First-principles data

orthorhombic VWO4 [Cmmm] was studied in r2SCAN+U, where its shear modulus equals 92.1 GPa, its Young's modulus equals 245 GPa, its Poisson ratio equals 0.33, its density equals 7.57 g/cm³, its hydrostatic bulk modulus equals 238 GPa and its universal anisotropy index equals 2.4.
V3CrC [C2/m] was studied in r2SCAN meta-GGA, where its shear modulus equals 116 GPa and its Young's modulus equals 286 GPa.
triclinic Sr3Ca3CuNi4O15 [P1] was studied in r2SCAN meta-GGA, where its shear modulus equals 52 GPa and its Young's modulus equals 136 GPa.
Within r2SCAN+rVV10, trigonal Mo2C [P-31m] is found to have a shear modulus of 157 GPa and a Young's modulus of 405 GPa. In experiments on Mo2C (Pbcn), the shear modulus is 139 GPa (ultrasonic pulse-echo). In experiments on Mo2C (β, hcp, P63/mmc), the Young's modulus is 533 GPa.
Within r2SCAN+rVV10, triclinic C3H10Cl2N2O4 [P-1] is found to have a shear modulus of 7.9 GPa, a Young's modulus of 20.6 GPa, a Poisson ratio of 0.30, a density of 1.76 g/cm³, a hydrostatic bulk modulus of 16.9 GPa and a universal anisotropy index of 2.0.
Within r2SCAN meta-GGA, Sc12Ni5Al [Immm] is found to have a shear modulus of 32 GPa and a Young's modulus of 84 GPa.
rhombohedral BePdO3 [R-3c] was studied in r2SCAN meta-GGA, where its shear modulus equals 114 GPa and its Young's modulus equals 293 GPa.
monoclinic ordered AuIn0.5Ga0.5 [P2_1/m] was studied in r2SCAN meta-GGA, where its shear modulus equals 25.8 GPa, its Young's modulus equals 70.6 GPa, its Poisson ratio equals 0.37, its density equals 12.2 g/cm³, its hydrostatic bulk modulus equals 88.4 GPa and its universal anisotropy index equals 1.7.
Within r2SCAN meta-GGA, tetragonal Fe2CoAl [P4/nmm] is found to have a shear modulus of 84 GPa and a Young's modulus of 216 GPa.
Within r2SCAN+D4, TiNbTe3 [Cm] is found to have a shear modulus of 19 GPa and a Young's modulus of 50 GPa.
orthorhombic BaCa2PdO5 [Immm] was studied in r2SCAN meta-GGA, where its shear modulus equals 72.4 GPa, its Young's modulus equals 182 GPa, its Poisson ratio equals 0.26, its density equals 5.35 g/cm³, its hydrostatic bulk modulus equals 125 GPa and its universal anisotropy index equals 0.61.
Within r2SCAN meta-GGA, PdPt3Sb8 [R-3] is found to have a shear modulus of 60.1 GPa, a Young's modulus of 153 GPa, a Poisson ratio of 0.27, a density of 10 g/cm³, a hydrostatic bulk modulus of 111 GPa and a universal anisotropy index of 0.41.